At the r2SCAN+U level, monoclinic Ag₂FeNpO₆ in #12 shows an energy above the convex hull of 82 meV per atom and a theoretical density of 8.15 g/cm3.

At the DFT-r2SCAN level, rhombohedral Hf₂Be₁₇ in #166 shows an unscreened free-electron (Drude) plasma energy of 4.28 eV, a lowest bulk plasmon energy of 19.14 eV, a solar absorptance of an opaque sample of 44 %, a daylight transmittance of a 10 nm film of 24 %, a width of the hyperbolic frequency range of 0.00 eV and a mean imaginary dielectric constant ε₂ due to interband transitions at wavelengths of 800 to 2500 nm of 30.

At the PET-OMat-S (machine-learned potential) level, rhombohedral Mo₂SnB in #160 shows a formation enthalpy of -0.11 eV atom⁻¹.

According to HSE06 with spin–orbit coupling, holes in lautite (CuAsS) in Pnma has a Seebeck coefficient at 600 K and a carrier concentration of 1e+18 cm⁻³ of 482 uV/K, a Seebeck coefficient at 600 K and a carrier concentration of 1e+19 cm⁻³ of 341 uV/K, a Seebeck coefficient at 600 K and a carrier concentration of 1e+20 cm⁻³ of 180 uV/K and a Seebeck coefficient at 600 K and a carrier concentration of 1e+21 cm⁻³ of 80 uV/K.

At the DFT-r2SCAN level, trigonal CsKSeO₃ in #164 shows a ⟨V_Bader⟩(Cs) of 34.1 Å^3, a ⟨V_Bader⟩(K) of 19.9 Å^3, a ⟨V_Bader⟩(Se) of 19.3 Å^3 and a ⟨V_Bader⟩(O) of 17.8 Å^3.

At the r2SCAN+rVV10 level, orthorhombic chromium(III) phosphide in #62 shows a maximum local magnetic moment of 2.27 μB, a magnetization of 0.00 T, an absolute spin polarisation at the Fermi level of 0.00 % and an energy by which FM order is favored over the best competing order of -74.3 meV per magnetic atom.

According to r2SCAN+U, LaCo3O6 in C2/m has an average vibrational frequency of the lanthanum atoms of 121 1/cm, an average vibrational frequency of the cobalt atoms of 353 1/cm and an average vibrational frequency of the oxygen atoms of 507 1/cm.

According to PBEsol+DMFT at 600 K, ZrTaN in P4/nmm has a minimum of the magnetic-ion character at the VBM and at the CBM (DMFT, 0 if gapless or if the gap is set by a wide band) of 0.00 %.

According to r2SCAN+U, trigonal CsRbNpCl₆ in #163 has a magnitude of m_s(Np) with SOC of 2.73 μB and a total spin mag. moment incl. SO coupling of 2.87 μB per formula unit.

At the DD-RSH-CAM level, substitutional nitrogen on the oxygen site in clinopyroxene CaZnGe₂O₆ (at (0.14, 0.03, 0.02), Wyckoff 8f) shows a (3+/2+) level relative to the valence band maximum of 1.09 eV, a (3+/2+) level's depth below the conduction band minimum of 5.26 eV, an acceptor ionization energy (0/1−) of 3.17 eV and a (0/1−) level's depth below the conduction band minimum of 3.18 eV.

At the r2SCAN with spin–orbit coupling level, K4BeAs2 in R-3m (remark: The undoped crystal's own electrons and holes change the coefficient by 10 μV/K or more up to 10¹⁸ per cm³ at 900 K, and the second set's often at heavier doping and lower temperature too. Those values hang on the gap, and on giving electrons and holes the same relaxation time. r2SCAN usually makes a gap too narrow. HSE06 gives these bands a gap of 1.55 eV; The holes are so heavy that they may hop rather than move in bands, which the calculation assumes) shows a 900 K thermoelectric power (TEP) without doping of -675 uV/K.

According to DFT-r2SCAN, monoclinic Ba₂Pd₂Ga₃ in #12 has an electric field gradient V_zz at Ba of -20.2 ×10²¹ V/m², an EFG asymmetry parameter η at the Ba site of 0.51, an absolute value of eQV_zz/h at the barium nucleus of 115 MHz, a highest ν_NQR(Ba) of 60.0 MHz, an electric field gradient V_zz at Pd of 8.99 ×10²¹ V/m² and an EFG asymmetry parameter η at the Pd site of 0.59.

At the r2SCAN shifted to the HSE06 gap with spin–orbit coupling level, rhombohedral Pb₃GeSe₄ in #160 shows a real part of the refractive index at 589 nm with the electric field perpendicular to c of 4.80 and a c-axis refractive index at 589 nm of 4.56.

According to DFT-r2SCAN, alpha-gallium sesquioxide has a sum of the 0 K compliance matrix elements S11 and S12 of 2.05 1/TPa, an elastic compliance constant s13 at T = 0 K of -0.73 1/TPa and an elastic compliance constant s33 at T = 0 K of 3.23 1/TPa.

At the DFT-r2SCAN level, trigonal Sr₃ScHf₂O₉ in #164 shows a total spin mag. moment incl. SO coupling of 0.99 μB per formula unit.

At the r2SCAN+U level, monoclinic Ca₂ZrVO₆ in #12 shows an energy above the convex hull of 40 meV per atom and a theoretical density of 4.43 g/cm3.

According to r2SCAN+rVV10, C14H13N3OS in P-1 has an absolute value of eQV_zz/h at the sulfur nucleus of 34.0 MHz and a highest ν_NQR(S) of 18.5 MHz.

According to DFT-HSE06, orthorhombic ordered Cr₂Se₁.₅S₁.₅ in #36 has a calculated minimum direct band gap of 0.89 eV.

According to r2SCAN+U, CaFe3O5 in Cmcm has a maximum local magnetic moment of 3.87 μB, a magnetization of 0.00 T and an energy by which FM order is favored over the best competing order of -102 meV per magnetic atom. When CaFe3O5 (Cmcm) is measured, the ordered moment is 4.124 μB (for Fe, 5 K, neutron powder diffraction).

At the DFT-r2SCAN level, D1a MoNi₄ shows a mean force-constant self-term for Mo of 209 N/m and a mean force-constant self-term for Ni of 154 N/m.

At the DFT-PBEsol level, Mo3Ru2Cu3 in Amm2 shows a formation enthalpy of 0.26 eV atom⁻¹.

At the DFT-HSE06 level, CsRhTiS3 in P21/m shows a calculated E_gap of 0.00 eV.

At the r2SCAN+rVV10 with HSE06 band edges level, a hexagonal Mg (0001) contact on β-Mg₂V₂O₇ (001) (remark: this method failed a lab check: a barrier's change between two metals on one substrate) shows an electron Schottky barrier of 0.412 eV and a hole Schottky barrier of 3.81 eV.

According to DFT-PBEsol, tetragonal Al₄TaC₅ in #87 has a formation enthalpy of 0.24 eV atom⁻¹.

At the DFT-r2SCAN level, orthorhombic SrMg₂Ge in #63 shows a theoretical density of 3.39 g/cm3, a decomposition energy (negative if stable) of 61 meV per atom, an E_coh of 2.69 eV atom⁻¹ and an electronic density of states at the Fermi level N(E_F) of 0.39 per eV per atom.

According to DFT-r2SCAN, orthorhombic Mg₂Ga₆Al in #38 has an electric field gradient V_zz at Mg of 0.14 ×10²¹ V/m², an EFG asymmetry parameter η at the Mg site of 0.15, an absolute value of eQV_zz/h at the magnesium nucleus of 0.668 MHz, a highest ν_NQR(Mg) of 0.199 MHz, an electric field gradient V_zz at Al of -0.58 ×10²¹ V/m² and an EFG asymmetry parameter η at the Al site of 0.31.

According to r2SCAN+rVV10, La8Sb5Te in I-4 has a plasma frequency ω_p of 1.87 eV, a √⟨v_F²⟩ of 2.02 ×10⁵ m/s, a λ × ρ_0 of 29.8 ×10⁻¹⁶ Ω m², a minimum plasma frequency of 1.84 eV, a maximum Drude plasma frequency of 1.93 eV and a product of resistivity and electron mean free path along the most favourable axis of 27.9 ×10⁻¹⁶ Ω m².

According to r2SCAN+rVV10, monoclinic C₇H₈N₄S in #4 has a first-neighbor distance r(H–N) of 1.03 Å, a first-neighbor distance r(C–H) of 1.08 Å, a first-neighbor distance r(C–N) of 1.31 Å, a smallest carbon–carbon separation d_min of 1.41 Å and a first-neighbor distance r(C–S) of 1.68 Å.

According to r2SCAN+D4, orthorhombic AuHg₂ in #63 has a mean atomic volume of 21.7 Å3/atom.

According to DFT-r2SCAN, stishovite (silicon(IV) oxide) in #136 has a mean atomic volume of 7.8 Å3/atom. Experiment gives it a volume of 7.75 Å³/atom (diffraction).

According to r2SCAN with HSE06 band edges, substitutional fluorine on the sulfur site in orthorhombic BaCu₆Ge₂S₈ in #57 (Wyckoff position 4d (0.42, 0.77, 0.25)) has a (1+/1−) level relative to the valence band maximum of 1.10 eV and a (1+/1−) level's depth below the conduction band minimum of 0.99 eV.

At the DFT-PBEsol level, trigonal Mn₂Ru₅Co in #156 shows a total magnetic moment per atom of 0.07 μB/atom.